At the r²SCAN level, Cs3AgHg2F9 in #164 shows an energy above hull of 16 meV/atom, a cohesive energy of 3.06 eV/atom, a states at Fermi level of 0.14 per eV per atom, an unenhanced Sommerfeld coefficient of 5.0 mJ/(mol K²), a density of 6.41 g/cm³ and a formation energy with spin-orbit coupling of -2.143 eV/atom.
According to r²SCAN, ZrSiS in P4/nmm has an isochoric heat capacity (50 K) of 6.6 J/(mol K), an isochoric heat capacity (100 K) of 29.1 J/(mol K), an isochoric heat capacity (200 K) of 56.4 J/(mol K), an isochoric heat capacity (298 K) of 65.4 J/(mol K), an isochoric heat capacity (600 K) of 72.3 J/(mol K) and an isochoric heat capacity (1000 K) of 73.8 J/(mol K).
At the r2SCAN+rVV10 level, FeSn2(CN)6 in #147 shows a vibrational entropy (50 K) of 33 J/(mol K), a vibrational entropy (100 K) of 96 J/(mol K), a vibrational entropy (200 K) of 212 J/(mol K), a vibrational entropy (298 K) of 306 J/(mol K), a vibrational entropy (600 K) of 507 J/(mol K) and a vibrational entropy (1000 K) of 675 J/(mol K).
At the PBEsol+DMFT level, the (001) surface of TaNb2O6 in P42/mnm (8.7 Å film) shows an electronic heat capacity coefficient γ of 12.654 mJ/(mol K²).
At the PBEsol+DMFT level, MnCoP4 in #10 (on the lattice of MnRuP4) shows an electronic heat capacity coefficient γ of 18.378 mJ/(mol K²).
According to r²SCAN, YPd4CuGa2 in #166 has an energy above hull of 82 meV/atom, a cohesive energy of 4.41 eV/atom, a states at Fermi level of 0.45 per eV per atom, an unenhanced Sommerfeld coefficient of 8.48 mJ/(mol K²) and a density of 9.19 g/cm³.
At the PBEsol+DMFT level, L12 Ni3Sn shows an electronic heat capacity coefficient γ of 9.204 mJ/(mol K²). Measurements on Ni3Sn (P63/mmc) find a Sommerfeld coefficient of 9 mJ/(mol K²) (from the heat capacity, on a polycrystal).
According to r²SCAN, Gd3Mg3Hg2Zn in #189 has an energy above hull of 0.0 meV/atom, a cohesive energy of 2.57 eV/atom, a states at Fermi level of 0.53 per eV per atom, an unenhanced Sommerfeld coefficient of 11.25 mJ/(mol K²), a density of 7.67 g/cm³ and a formation energy with spin-orbit coupling of -0.433 eV/atom.
At the r²SCAN level, YPd5Sb in #123 shows an energy above hull of 6 meV/atom, a cohesive energy of 4.59 eV/atom, a states at Fermi level of 0.23 per eV per atom, an unenhanced Sommerfeld coefficient of 3.85 mJ/(mol K²), a density of 9.76 g/cm³ and a formation energy with spin-orbit coupling of -0.703 eV/atom.
At the r2SCAN+rVV10 level, Sb2Se in #35 shows an energy above hull of 88 meV/atom, a cohesive energy of 2.84 eV/atom, a states at Fermi level of 0.35 per eV per atom, an unenhanced Sommerfeld coefficient of 2.46 mJ/(mol K²), a density of 6.33 g/cm³ and a formation energy with spin-orbit coupling of -0.068 eV/atom.
According to PBEsol+DMFT, Ta2VC3 in #123 has an electronic heat capacity coefficient γ of 6.846 mJ/(mol K²).
According to r²SCAN, KB6 in Pm-3m has an energy above hull of 0.0 meV/atom, a cohesive energy of 5.51 eV/atom, a states at Fermi level of 0.17 per eV per atom, an unenhanced Sommerfeld coefficient of 2.80 mJ/(mol K²) and a density of 2.31 g/cm³. When it is measured, the density is 2.28 g/cm³ (cubic).